Computed values

Within DFT (r2SCAN), FePbF$_6$ (iron lead fluoride) (space group R$\bar{3}$) is found to have a frequency of the lowest Γ-point optical mode (negative values denote imaginary frequencies) of -29.64 cm⁻¹.
Ba2CrO4 (space group I4/mmm) was studied in SevenNet-l3i5 (machine-learned potential), where its frequency of the lowest Γ-point optical mode (negative values denote imaginary frequencies) equals -119.1 cm⁻¹.
Ag$_2$CdGeSe$_3$Te (space group Cm) (+1.6% biaxial strain in the (010) plane, other dimensions held) was studied in DFT (PBEsol), where its frequency of the lowest Γ-point optical mode (negative values denote imaginary frequencies) equals 31.92 cm⁻¹.
CdAu2Sn (space group Pm) was studied in DFT (PBEsol), where its frequency of the lowest Γ-point optical mode (negative values denote imaginary frequencies) equals 39.63 cm⁻¹.
intermetallic MgHfZnGa (space group Pmmm) was studied in DFT (r2SCAN), where its frequency of the lowest Γ-point optical mode (negative values denote imaginary frequencies) equals 118.4 cm⁻¹.
GeO2 (space group P1) was studied in DFT (PBEsol), where its frequency of the lowest Γ-point optical mode (negative values denote imaginary frequencies) equals 21.19 cm⁻¹, its mean high-frequency relative permittivity equals 2.436 and its polarization-averaged long-wavelength refractive index equals 1.561. Measurements on GeO2 (P42/mnm) find an electronic permittivity of 4.4 (along c). Measurements on GeO2 (amorphous) find a refractive index of 1.6.
intermetallic CrCo$_2$ (space group P6$_3$/mmc) was studied in DFT (PBEsol), where its frequency of the lowest Γ-point optical mode (negative values denote imaginary frequencies) equals 87.34 cm⁻¹.
ZB indium phosphide (+5.4% shear strain between [001] and [110]) was studied in DFT-LDA, where its frequency of the lowest Γ-point optical mode (negative values denote imaginary frequencies) equals 298.4 cm⁻¹.
CaCu$_2$Se$_4$Si (space group I$\bar{4}$2m) (on the lattice of CaCu2SiS4) was studied in SevenNet-0 (machine-learned potential), where its frequency of the lowest Γ-point optical mode (negative values denote imaginary frequencies) equals -51.21 cm⁻¹.
AsCaGeRu$_2$ (space group I4mm) (-0.5% biaxial strain in the (100) plane) was studied in hybrid DFT (HSE06), where its frequency of the lowest Γ-point optical mode (negative values denote imaginary frequencies) equals 151.9 cm⁻¹.
Within DFT (r2SCAN), Al$_3$AsNP (space group P3m1) (+0.5% biaxial strain in the (11-20) plane) is found to have a frequency of the lowest Γ-point optical mode (negative values denote imaginary frequencies) of 87.11 cm⁻¹.
Within DFT (r2SCAN), antifluorite potassium telluride (+3% uniaxial strain along [001]) is found to have a frequency of the lowest Γ-point optical mode (negative values denote imaginary frequencies) of 103.1 cm⁻¹.